{"formula": "Nd2K2Sb2O", "sg": "I4/mmm", "xc": "r2SCAN", "D_calc [g cm⁻³]": 4.66, "formation energy ΔE_cp relative to the most competing phases [meV/atom]": 53, "N(E_F) [per eV per atom]": 0.13}
{"formula": "Tl3Ca2SbO6", "sg": "C2/m", "xc": "r2SCAN", "energy separation between the two highest valence bands [eV]": 0.10}
{"formula": "P41212 SiO2(100) on Pnma ScAlO3(100)", "xc": "r2SCAN+rVV10", "minimum atom–atom distance between film and substrate [angstrom]": 1.61}
{"formula": "GaZn2IrSc4", "sg": "R-3m", "xc": "r2SCAN", "DOS at E_F [per eV per atom]": 0.50}
{"formula": "Al3CuCo2", "sg": "P3m1", "xc": "LDA", "net spin moment [Bohr magnetons per atom]": 0.48}
{"formula": "FeCo2Ga", "sg": "Fm-3m", "lab value": "volume 11.80 Å³/atom (diffraction)", "xc": "r2SCAN", "cell volume per atom [A^3/atom]": 11.4}
{"formula": "Al3PtLu3Si2", "sg": "P-62m", "xc": "r2SCAN", "electric field gradient (EFG) V_zz at lutetium nuclei [×10²¹ V/m²]": 4.31, "magnitude of the Lu quadrupole coupling constant [MHz]": 364, "highest pure quadrupole resonance frequency of lutetium [MHz]": 77.7, "electric field gradient (EFG) V_zz at aluminum nuclei [×10²¹ V/m²]": -1.58, "asymmetry parameter of the electric field gradient at Al": 0.39}
{"formula": "3R-WS2", "sg": "R3m", "case": "sheet, 3 layers", "xc": "HSEsol", "remark": "doubtful", "surface EA [eV]": 3.94}
{"formula": "Sn2Co4ScGe4", "sg": "I-42m", "xc": "r2SCAN", "D(E_F) with spin-orbit interaction [per eV per atom]": 0.44}
{"formula": "IrNa3B", "sg": "P4/nmm", "xc": "r2SCAN", "ΔE_f [eV per atom]": -0.16}
{"formula": "rhombohedral LaFeO3", "sg": "R-3c", "case": "-1% uniaxial strain along [0001]", "lab value": "unstrained LaFeO3 (orthorhombic perovskite, Pnma): saturation moment per atom 0.0088 μB (single crystal, in a saturating field, weak ferromagnetic moment of canted antiferromagnet, bulk)", "xc": "PBEsol+SOC", "net spin moment [Bohr magnetons per atom]": 0.72}
{"formula": "Cs2B12Br12", "sg": "R-3", "xc": "r2SCAN+rVV10", "distance to the convex hull [meV/atom]": 13, "atomization energy per atom [eV per atom]": 4.41, "D_calc [g cm⁻³]": 3.63}
{"formula": "PbNa4O4", "sg": "P-1", "case": "interstitial oxygen (O_{i})", "xc": "HSE06", "(0/+1) charge transition level above the VBM [eV]": 1.43, "(0/+1) charge transition level below the CBM [eV]": 1.39, "(-1/0) charge transition level above the VBM [eV]": 2.23, "(-1/0) charge transition level below the CBM [eV]": 0.58}
{"formula": "Nb2Ta4Si3C3", "sg": "C2/c", "xc": "r2SCAN", "ρλ along the worst axis [×10⁻¹⁶ Ω m²]": 19.3}
{"formula": "MnMg3Te4", "sg": "Pmn2_1", "xc": "r2SCAN+rVV10", "electric field gradient (EFG) V_zz at manganese nuclei [×10²¹ V/m²]": 0.053, "asymmetry parameter of the electric field gradient at Mn": 0.20, "magnitude of the Mn quadrupole coupling constant [MHz]": 0.419, "highest pure quadrupole resonance frequency of manganese [MHz]": 0.125}
{"formula": "Cr9Ti3Si4", "sg": "Pm", "xc": "r2SCAN", "distance to the convex hull [meV/atom]": 119, "atomization energy per atom [eV per atom]": 4.24, "D_calc [g cm⁻³]": 6.17}